Tl₂HgSnS₄ [No. 121] was studied in r2SCAN+rVV10, where its principal component of the electric field gradient at the thallium site equals -6.53 ×10²¹ V/m², its principal component of the electric field gradient at the tin site equals -3.55 ×10²¹ V/m², its ηQ(Sn) equals 0.00, its principal component of the electric field gradient at the sulfur site equals 10.1 ×10²¹ V/m² and its ηQ(S) equals 0.93.
Within DFT (r2SCAN), ZrTaZn₆ [No. 123] is found to have an avg. Bader charge (Zr) of 1.37 e, an avg. Bader charge (Ta) of 0.81 e and an avg. Bader charge (Zn) of -0.36 e.
Within hybrid DFT (HSE06), P₃Cl₁₄Br [No. 87] (-3% uniaxial strain along [110], other dimensions held) (remark: doubtful) is found to have a direction-averaged hole mass mh (harmonic mean) of 5.143 m_e.
Ba2LaPt3Sn3 [R32] was studied in rev-vdW-DF2, where its DOS within ~0.4 eV of EF equals 0.660 states/eV per atom.
Zr₂Pd₃Pt₃ [No. 47] was studied in DFT (r2SCAN), where its rigidity modulus equals 98.6 GPa, its tensile modulus equals 256 GPa, its Poisson ratio equals 0.30, its crystal density equals 14 g/cc, its K equals 213 GPa and its elastic anisotropy index Aᵁ equals 0.20.
An isolated sheet of MnNiSTe [No. 160] (1 layer) was studied in r2SCAN+rVV10 (remark: doubtful), where its cleaving energy equals 0.37 J m-2.
Within r2SCAN+rVV10, the Mössbauer signal from 119Sn nuclei in C₁₅H₉F₉Sn [No. 2] is found to have a Sn isomer shift relative to CaSnO₃ or SnO₂ of 1.24 mm/s, a Sn quadrupole splitting of -1.58 mm/s, a principal component of the electric field gradient at the tin site of 18.9 ×10²¹ V/m² and a ηQ(Sn) of 0.15.
The (001) facet of Co₅Ir [No. 12] (top layer half a layer of Ir, then Co) was studied in DFT (r2SCAN), where its displacement of surface iridium atoms away from the middle of the slab equals -0.20 Å.
BiTe₂ [No. 12] was studied in HSE06 + spin-orbit coupling, where its average electron effective mass equals 0.12 m_e.
Within DFT (LDA), TiPdGe [P-62m] (+1% uniaxial strain along [1-100]) is found to have a DOS within ~0.2 eV of EF of 0.539 states/eV per atom.
Within r2SCAN+rVV10 shifted to the HSE06 gap, KZn₂Br₅ [No. 11] is found to have an index of refraction at 62° to the a-axis for a wavelength of 589 nm of 1.82, a nb(589 nm) of 1.84 and a refractive index (589 nm, 24° from c) of 1.88.
Ba2Mg6ZnAl [R-3m] was studied in DFT (r2SCAN), where its real part of the relative permittivity at 633 nm equals -11 and its imaginary part of the dielectric constant at a wavelength of 633 nm equals 24.
As measured, BiMnO3 (C2/c) has a saturation moment per atom of 0.784 μB (monoclinic distorted perovskite, magnetization). BiMnO₃ [No. 15] was studied in r2SCAN + spin-orbit coupling, where its spin magnetisation equals 0.75 T.
C₁₅H₉NO₂ [No. 2] was studied in r2SCAN+rVV10 shifted to the HSE06 gap, where its long-wavelength refractive index equals 2.04, its high-frequency dielectric constant equals 4.17, its refractive index at 589 nm equals 1.96, its double refraction at long wavelengths equals 0.743, its birefringence at 589 nm equals 0.504 and its E_onset (direct absorption, α = 1/μm) equals 1.63 eV.
Mg₂CdSnS₄ [No. 160] was studied in DFT (PBEsol), where its direction-averaged hole mass mh (harmonic mean) equals 0.676 m_e, its G_VRH equals 37.05 GPa, its isotropic Young's modulus in the Voigt–Reuss–Hill (VRH) scheme equals 95.34 GPa, its C11 equals 119.9 GPa and its C12 equals 47.25 GPa.
FrZnF₃ [No. 221] was studied in DFT (r2SCAN), where its average electron effective mass equals 0.39 m_e.